DFT results

According to DFT-HSE06, C14H26CoO20S2 in P-1 has a calculated smallest direct gap of 3.80 eV. According to DFT-HSE06, ZnNiPuO6 in C2/c, monoclinic has a calculated smallest direct gap of 2.21 eV. According to DFT-HSE06, AgPbBrCl2 in P2_1/m, monoclinic has a calculated smallest direct gap of 3.31 eV, a calculated fundamental gap including spin–orbit effects of 3.08 eV and a calculated direct band gap with SOC of 3.08 eV. According to DFT-HSE06, RbPb2YCl8 in P2/m has a calculated smallest direct gap of 4.38 eV, a calculated fundamental gap including spin–orbit effects of 3.82 eV and a calculated direct band gap with SOC of 3.82 eV. According to r²SCAN+U, CaZn2MnF8 in I-4 has a calculated smallest direct gap of 4.17 eV. According to DFT-HSE06, ordered Ga0.2Al0.8Sb in Imm2, orthorhombic has a calculated smallest direct gap of 1.79 eV and a calculated fundamental gap including spin–orbit effects of 1.35 eV. As measured, Ga0.2Al0.8Sb (alloy, F-43m) has a band gap of 1.49 eV (300 K, cast ingot, p-type 8.6e17 to 2.8e18 cm-3, optical). At the r²SCAN+rVV10 level, Ag3SbTe3 in R-3, rhombohedral shows a calculated smallest direct gap of 0.85 eV and a calculated fundamental gap including spin–orbit effects of 0.59 eV. According to DFT-HSE06, Cs3MnO3 in P-1 has a calculated smallest direct gap of 3.21 eV. According to HSEsol, Tl2Hg4AlBr3Cl6 in P1, triclinic has a calculated smallest direct gap of 3.91 eV, a calculated fundamental gap including spin–orbit effects of 3.74 eV, a volumetric mass density of 5.50 g/cm3 and an energy relative to the most stable decomposition products of 29 meV atom⁻¹. According to DFT-HSE06, Na2SiO2(OH)2·4H2O in P-1 has a calculated smallest direct gap of 6.49 eV and a calculated fundamental gap including spin–orbit effects of 6.41 eV. According to DFT-HSE06, BaCu2GeS4 in P3_121, trigonal has a calculated smallest direct gap of 2.49 eV, a volumetric mass density of 4.40 g/cm3 and an energy relative to the most stable decomposition products of -27 meV atom⁻¹. In the lab, it shows a band gap of 2.49 eV (UV-vis diffuse reflectance). In the lab, BaCu2GeS4 (trigonal) shows a density of 4.32 g/cm³ (experimental density). According to DFT-HSE06, C38H36 in P-1 has a calculated smallest direct gap of 1.89 eV and a calculated fundamental gap including spin–orbit effects of 1.70 eV.